Simulation summary

r2SCAN run on α-AuTi, (111) face finished: electron work function = 4.1 eV
r²SCAN+rVV10 run on ThBrF₃ in Pnma, orthorhombic finished: ρ = 7.38 g cm⁻³, energy relative to the most stable decomposition products = -2 meV per atom, atomization energy per atom = 5.93 eV per atom
PBE run on rock-salt AgBr in Fm-3m, at 2 GPa finished: atomic volume = 24 Å^3/atom [experimental value: AgBr (Fm-3m) at ambient pressure: volume 24.04 Å³/atom (diffraction)]
r2SCAN run on BeNbB in P-6m2, hexagonal finished: G = 221 GPa, elastic modulus (E) = 504 GPa
PBEsol run on KO4Br in I41/a, Ba substituting for K, 1 in 4 (remark: doubtful) finished: calculated widest DOS gap near the Fermi level EF = 2.187 eV
LDA run on PdY in Cmcm, orthorhombic finished: ρ = 7.76 g cm⁻³, density of states at the Fermi level = 0.63 per eV per atom
r2SCAN run on Mg2NiRu3Sb2 in P-4m2 finished: net magnetization = 0.0 Bohr magnetons per atom
PBEsol run on Pt₂La in Fd-3m, cubic, at the lattice parameters of YPt₂ finished: lowest zone-center optical phonon frequency (negative if imaginary) = 64.72 1/cm, electron-phonon coupling constant λ = 0.229, electronic mean free path ℓ at room temperature = 9.316 nm
PBEsol run on LiBO₂ in I-42d, tetragonal, (001)-plane biaxial strain: +0.75% finished: B0 = 159 GPa
PET-OMAD-S (machine-learned potential) run on KO in P6₃/mmc, hexagonal finished: lowest zone-center optical phonon frequency (negative if imaginary) = 80.06 1/cm
r²SCAN+U run on Ca4MnO5 in I4/mmm finished: formation enthalpy = -3.0 eV per atom
r2SCAN run on Mn₂LaSi₂ in I4/mmm, tetragonal finished: formation enthalpy = -0.6 eV per atom
r2SCAN run on Cd2Cr3RhTe8 in C2/c finished: ρ = 6.39 g cm⁻³, energy relative to the most stable decomposition products = 23 meV per atom, atomization energy per atom = 3.06 eV per atom
PBE+D2 run on Al₃PAs₂ in P3m1, trigonal finished: me* = 0.32 mₑ
r2SCAN run on SnHgKF₆ in P1, triclinic finished: ρ = 4.79 g cm⁻³, energy relative to the most stable decomposition products = 57 meV per atom, atomization energy per atom = 3.60 eV per atom
PBEsol run on WVN in P4/nmm, tetragonal (remark: without LO-TO splitting) finished: maximum zone-center phonon frequency (no LO-TO splitting) = 570 1/cm
HSE06@PBE run on wurtzite MgTe, (10-10) face, t_film = 15.8 Å finished: calculated direct band gap = 3.271 eV [experimental value: bulk MgTe (β, wurtzite, P63mc): band gap 3.49 eV (direct)]
r2SCAN run on Heusler InPd₂Sc finished: G = 44 GPa, elastic modulus (E) = 119 GPa
PBE run on TaNi3 in I4/mmm, on the lattice of TaGa3 finished: net magnetization = 0.0 Bohr magnetons per atom
r2SCAN run on Li3CrH5 in Cm finished: largest atom-resolved magnetic moment = 2.54 μB, saturation magnetisation μ_0M_s = 0.00 T, unsigned degree of spin polarisation at EF = 0.0 %, energy gain of the FM state over the most stable alternative spin configuration = -26 meV per magnetic atom
r2SCAN run on Ag₃IrC₆N₆ in Im-3m, cubic finished: formation enthalpy = 0.3 eV per atom
DD-r²SCANH with spin-orbit coupling run on LuOF in P4/nmm, tetragonal finished: calculated energy band gap = 7.8 eV
r²SCAN+D4 run on 1T-HfSe₂ in P-3m1, trigonal finished: net magnetization = 0.0 Bohr magnetons per atom
PBEsol run on LiZnPS4 in I-4 (remark: without LO-TO splitting) finished: maximum zone-center phonon frequency (no LO-TO splitting) = 543 1/cm
HSE06 run on Pb₂CaTeO₆ in R-3, rhombohedral finished: calculated direct gap Eg^dir = 4.29 eV
LDA run on PtHfSSe₃ in Pm, monoclinic, ultrathin sheet, 2-layer stack finished: cleaving energy = 0.3 J m⁻²
r2SCAN run on SnCoZr in Pnma, orthorhombic finished: formation enthalpy = -0.4 eV per atom
r2SCAN run on CaScReH6 in F-43m finished: ρ = 5.47 g cm⁻³, energy relative to the most stable decomposition products = -60 meV per atom
r²SCAN, of the electrons alone, at long wavelengths run on LiScTe2 in P-3m1 finished: birefringence Δn = 0.436, refraction index = 3.116
r²SCAN, for the best-conducting or the mean polarisation run on TaCdS₂ in P6₃/mmc, hexagonal finished: lowest plasmon energy ħω_p (highest-conductivity or averaged polarization) = 1.66 eV
r2SCAN run on Li2Mg2In in R3m, no spin finished: formation enthalpy = -0.2 eV per atom
PBEsol run on defect chalcopyrite HgAl2Se4 in I-4 finished: lowest zone-center optical phonon frequency (negative if imaginary) = 50.05 1/cm, mean phonon thermal conductivity κph at a temperature of 300 K = 2.343 W m-1 K-1, lattice thermal conductivity perpendicular to the c axis at room temperature = 2.363 W m-1 K-1, c-axis κ_lat at room temperature = 2.302 W m-1 K-1, isotropic average of the lattice thermal conductivity tensor at room temperature in the absence of isotopic disorder = 2.364 W m-1 K-1